r2SCAN with spin–orbit coupling gives holes in Bi₂HoO₄Cl (P4/mmm, #123) a Seebeck coefficient at 600 K (doping 1e+18 per cm³) of 695 μV/K, a Seebeck coefficient at 600 K (doping 1e+19 per cm³) of 497 μV/K, a Seebeck coefficient at 600 K (doping 1e+20 per cm³) of 304 μV/K and a Seebeck coefficient at 600 K (doping 1e+21 per cm³) of 145 μV/K.
r²SCAN predicts that PtNi₃Ca₂As₄ (P-4m2, #115) has a field gradient Vzz (Ca) of -0.12 ×10²¹ V/m², a field gradient's asymmetry (Ca) of 0.78, a quadrupole coupling size (Ca) of 0.121 MHz and a highest NQR line (Ca) of 0.024 MHz.
r²SCAN gives MoN (Pnma) a volume of 10.1 Å³ per atom. As measured, MoN (P63mc) has a volume of 10.01 Å³/atom (diffraction).
HSE gives ilmenite-type SnTiO₃ (R-3, #148) a density-of-states mass of the holes in HSE06 of 0.48 mₑ, a complexity factor of the holes in HSE06 of 1.0, a hole mass in HSE06, in the lightest direction of 0.49 mₑ, a hole mass in HSE06, in the heaviest direction of 0.51 mₑ, a least vertical distance from the holes' band to the next, near its edge, in HSE06 of 2.65 eV and an assured complexity factor of the holes in HSE06 of 1.0.
GGA-PBEsol predicts that GaAg₇ (Fmmm, #69) has a formation energy of -0.02 eV per atom.
r2SCAN+rVV10 gives InTeBr (P21/c) a shear modulus of 8.8 GPa, a Young's modulus of 22.6 GPa, a Poisson ratio of 0.29, a density of 5.14 g/cm³, a hydrostatic bulk modulus of 15.8 GPa and a universal anisotropy index of 1.6.
DFT-LDA gives MoPtSe₃Te (Pm, #6) a volume of 21.1 Å³ per atom.
GGA-PBEsol predicts that V₂ZrMgGe₂ (I4mm, #107) has a shear modulus of 46 GPa and a Young's modulus of 123 GPa.